Within DFT-PBEsol, antifluorite disodium oxide (at 5 gigapascals) is found to have a volume of 13 A^3/atom. In experiments on Na2O (Fm-3m) at ambient pressure, the volume is 14.25 Å³/atom (diffraction).

lithium carbodiimide (I4/mmm) was studied in DFT-PBE, where its volume equals 12 A^3/atom. When it is measured, the volume is 11.78 Å³/atom (diffraction).

tetragonal silicon disulfide (I-42d) (-1.5% equibiaxial strain in (001)) was studied in DFT-PBEsol, where its volume equals 21 A^3/atom. Experiment gives unstrained SiS2 (I-42d) a volume of 21.34 Å³/atom (diffraction).

Within DFT-r2SCAN, L21 Ru₂MnSi is found to have a volume of 13 A^3/atom.

Within DFT-r2SCAN, Be1 Ca1 Si1 (I4₁md) is found to have a volume of 19 A^3/atom.

Within DFT-PBEsol, hcp magnesium metal (P6₃/mmc) is found to have a volume of 22 A^3/atom. Experimentally, it has a volume of 23.24 Å³/atom (diffraction).

Cd2 Hg1 S3 (I-4m2) was studied in DFT-PBEsol, where its volume equals 25 A^3/atom.

Within PET-OMAD-S (machine-learned potential), B1 rubidium iodide is found to have a volume of 49 A^3/atom. Experimentally, it has a volume of 49.21 Å³/atom (diffraction).

Bi1 In4 P3 (I-42m) was studied in DFT (LDA), where its volume equals 27 A^3/atom.

cubic cadmium selenide (F-43m) (+2.4% equibiaxial strain in (001)) was studied in Stillinger-Weber (force field), where its volume equals 28 A^3/atom. Measurements on unstrained CdSe (P63mc) find a volume of 28.05 Å³/atom (diffraction).

Br1 N1 O3 (C2) was studied in r²SCAN+D4, where its volume equals 17 A^3/atom.

Au1 Li1 Sb1 (F-43m) was studied in DFT-PBEsol, where its volume equals 21 A^3/atom.

AgNbSe2 (P-6m2) was studied in r²SCAN+rVV10, where its volume equals 21 A^3/atom.

cubic magnesium silicide (under uniaxial strain of -0.8% in the [111] direction) was studied in WC, where its volume equals 21 A^3/atom. In experiments on unstrained Mg2Si (Fm-3m), the volume is 21.34 Å³/atom (diffraction).

Ca1 N8 (P4/mmm) was studied in DFT-r2SCAN, where its volume equals 23 A^3/atom.

β-Si3N4 (P63/m) was studied in DFT-r2SCAN, where its volume equals 10 A^3/atom. In the lab, Si3N4 (P63/m) shows a volume of 10.40 Å³/atom (295 K, diffraction).